hafnium aluminum germanide (Hf2Al5Ge) (space group P-4m2) by r2SCAN -> bulk modulus 115 GPa
intermetallic MgPtZn4 (space group F-43m) by r2SCAN -> colour CIELAB (L*) 81, colour CIELAB (a*) -1, colour CIELAB (b*) -4, colour CIELAB (C*) 4
brannerite-type zinc metavanadate (space group C2/m), n-type conduction by HSE06 with spin–orbit coupling -> Seebeck coefficient at 600 K (doping 1e+18 per cm³) -845 μV/K, Seebeck coefficient at 600 K (doping 1e+19 per cm³) -647 μV/K, Seebeck coefficient at 600 K (doping 1e+20 per cm³) -449 μV/K, Seebeck coefficient at 600 K (doping 1e+21 per cm³) -254 μV/K
Al2MgSi2O8 (space group Cmce) by r2SCAN -> volume 9.2 Å³/atom
yttrium molybdenum oxide (Y2Mo2O7) (space group I4_1/a) by r2SCAN+U -> mean spins with what they induce (Mo) 2 μB
C8H10CdCl2N4 (space group Pc) by r2SCAN+rVV10 -> elastic constant (C46) -2.2 GPa
Al2GaBP4 (space group P3m1) by r2SCAN -> lowest optical phonon at the zone centre (negative if imaginary) 79.27 cm⁻¹
zinc indium chromium oxide (ZnIn2CrO6) (space group P1) by r2SCAN+U -> electron effective mass 6.90 m_e
manganese chromium sulfide (Mn2CrS3) (space group Ibam) by r2SCAN -> largest atomic moment 4.07 μB, magnetisation 0.00 T, lead of parallel spins over the best other order -183 meV per magnetic atom
MoCs2OF5 (space group I4mm) by r2SCAN+D3(BJ)-ATM -> largest spin moment on one atom 0.533 μB
Ca2NiSi3 (space group Fmmm) by r2SCAN -> elastic constant (C44) 39.0 GPa, elastic constant (C55) 66.7 GPa, elastic constant (C66) 38.9 GPa
intermetallic Ca2PtAu5Al4 (space group Cmmm) by r2SCAN -> volume 19.1 Å³/atom
cesium thulium sulfide (CsTmS2) (space group R-3m), thulium vacancy defect by r2SCAN+rVV10 with HSE06 band edges (remark: further charges may be stable) -> zero phonon line (electron capture at charge -2) 1.45 eV, relaxation energy (electron capture at charge -2) 0.50 eV, mean phonon energy (electron capture at charge -2) 21 meV, lower bound on the Huang Rhys factor (electron capture at charge -2) 24.3, classical barrier to nonradiative capture (electron capture at charge -2) 0.44 eV, emission peak if radiative (electron capture at charge -2) 0.94 eV
tin ruthenium telluride (SnRuTe) (space group P2_1/c), (100) face, terminated by Sn over Ru, from the bulk band edges by HSE06 -> surface electron affinity 3.87 eV
Heusler SnVFe2 by r2SCAN -> shear modulus 76.5 GPa, Young's modulus 196 GPa, Poisson ratio 0.28, density 8.49 g/cm³, hydrostatic bulk modulus 152 GPa, universal anisotropy index 0.52
calcium hafnium oxide (Ca2Hf7O16) (space group R-3), (01-12) face, terminated by O over O, O, Hf and Ca, from the bulk band edges by r2SCAN -> surface ionization energy 7.18 eV
Ca2SiSe4 (space group Pnma) by r2SCAN+rVV10 -> bulk modulus 40 GPa
intermetallic Ba8IrPt2Au (space group Cmmm) by r2SCAN -> electrons per atom (filled shells, Au 5d) 9.8, band centre from the Fermi level (filled shells, Au 5d) -4.78 eV
hafnium zinc phosphide (Hf2ZnP) (space group P2_1/m) by r2SCAN -> interband ε2 (0.5 eV) 35, interband ε2 (0.75 eV) 26, interband ε2 (1 eV) 21, interband ε2 (1.25 eV) 19, interband ε2 (1.5 eV) 21, interband ε2 (2 eV) 18
SnSi3C (space group Cm) by PBEsol -> density of states within about 0.4 eV of the Fermi level 0.179 states/eV per atom
calcium aluminum telluride (CaAl2Te4) (space group P4/nbm), tellurium vacancy defect by r2SCAN+rVV10 with HSE06 band edges -> zero phonon line (electron capture at charge +2) 1.06 eV, relaxation energy (electron capture at charge +2) 0.90 eV, mean phonon energy (electron capture at charge +2) 7 meV, lower bound on the Huang Rhys factor (electron capture at charge +2) 138.6, classical barrier to nonradiative capture (electron capture at charge +2) 0.01 eV
niobium germanide (Nb2Ge) (space group P-62m) by PBEsol -> lowest optical phonon at the zone centre (negative if imaginary) 63.16 cm⁻¹
Ta5Mo3 (space group P4/mmm), (110) surface, 11.4 Å film by PBEsol -> surface energy 2.84 J/m2
manganese hafnium fluoride (MnHfF6) (space group Fm-3m) by r2SCAN with spin–orbit coupling -> magnetic anisotropy constant -0.058 MJ/m³, magnetic anisotropy energy -0.051 meV per magnetic atom
Ti2Am3NaSb2O14 (space group C2/m) by r2SCAN -> hole mass (at 17° from c) 4.2 m_e, hole mass (along b) 4.3 m_e, hole mass (at 17° from the normal to the bc plane) 7.6 m_e
intermetallic Sc4IrPd2Zn (space group R-3m) by r2SCAN -> resistivity times mean free path along worst axis 13.0 ×10⁻¹⁶ Ω m²
RhS2Br12 (space group R-3m) by r2SCAN+rVV10 -> resistivity times mean free path along worst axis 88.2 ×10⁻¹⁶ Ω m²
rutile germanium oxide, nitrogen at the oxygen position by r2SCAN (remark: N_O(+5) can rearrange into a lower defect; N_O(+5) may not be converged; the host may rearrange around N_O(+4); the host may rearrange around N_O(+5)) -> transition level above valence band (+5/+4) -0.86 eV
monoclinic Sn5Cu6 by r2SCAN -> bulk modulus 94 GPa [experimental value: bulk modulus = 84.4 GPa (ultrasonic pulse-echo)]
GdTeSe2O (space group P4/nmm) by PET-OMat-S (machine-learned potential) -> lowest optical phonon at the zone centre (negative if imaginary) 32.80 cm⁻¹
strontium silver tantalum sulfide (SrAgTaS4) (space group P2_1/m) by r2SCAN+D3(BJ)-ATM+SOC -> hole mass (harmonic mean over directions) 1.304 m_e
iron lead tantalum oxide (FePb2TaO6) (space group I4/m) by PBEsol (remark: not the ground state) -> formation energy -1.79 eV/atom